Calculated properties

crystal	symmetry	method	result	lab value
ordered Mg0.5Zn0.5Ni2O4	C2/m	r2SCAN+U shifted to the HSE06 gap	principal refractive index at 589 nm (axis inclined 11° to c) 2.39; n (λ = 589 nm, E at 25° to a) 2.57; refractive index at 589 nm for light polarized along b 2.76	-
TlSr2MnO5	P4/mmm	r2SCAN+U shifted to the HSE06 gap	ordinary refractive index at 589 nm 2.38; refractive index for 589 nm light polarised parallel to the c-axis 2.78	-
C18H10N2O	P-1	r2SCAN+rVV10 shifted to the HSE06 gap	n (λ = 589 nm, E at 24° to a) 1.57; principal refractive index at 589 nm (axis inclined 40° to c) 2.25; n(589 nm) at 30° from the b axis 2.77	-
BaSi2O2N2	Cmc21	r2SCAN shifted to the HSE06 gap	refractive index na at 589 nm 1.87; refractive index at 589 nm for light polarized along b 1.87; refractive index for 589 nm light polarised parallel to the c-axis 1.90	-
ordered BaSr1.5Ca0.5MgSi2O8	P3m1	r2SCAN shifted to the HSE06 gap	ordinary refractive index at 589 nm 1.75; refractive index for 589 nm light polarised parallel to the c-axis 1.79	-
gallium monotelluride	R3m	r2SCAN+rVV10 shifted to the HSE06 gap	ordinary refractive index at 589 nm 3.41; refractive index for 589 nm light polarised parallel to the c-axis 3.27	-
Pb2CoPuO6	C2/m	r2SCAN+U shifted to the HSE06 gap	n (λ = 589 nm, E at 9° to a) 2.83; refractive index at 589 nm for light polarized along b 2.91; refractive index approximately perpendicular to (001) at a wavelength of 589 nm 2.97	-
ScVO2Cl2	Pmm2	r2SCAN+U+rVV10 shifted to the HSE06 gap	refractive index na at 589 nm 2.00; refractive index at 589 nm for light polarized along b 1.90; refractive index for 589 nm light polarised parallel to the c-axis 1.91	-
Na2MnSe2	Ibam	r2SCAN+rVV10 shifted to the HSE06 gap	refractive index na at 589 nm 2.32; refractive index at 589 nm for light polarized along b 2.24; refractive index for 589 nm light polarised parallel to the c-axis 2.39	-
Ba2Bi2Se5	P-3m1	r2SCAN+rVV10 shifted to the HSE06 gap	ordinary refractive index at 589 nm 4.08; refractive index for 589 nm light polarised parallel to the c-axis 3.41	-
gallium sesquiselenide	P6122	r2SCAN+rVV10 shifted to the HSE06 gap	ordinary refractive index at 589 nm 2.91; refractive index for 589 nm light polarised parallel to the c-axis 2.72	Ga2Se3 (F-43m): refractive index 2.7 (Wemple-DiDomenico fit to the index from reflectance below the gap)
MgP8N14	Cmcm	r2SCAN shifted to the HSE06 gap	refractive index na at 589 nm 2.02; refractive index at 589 nm for light polarized along b 2.01; refractive index for 589 nm light polarised parallel to the c-axis 2.02	-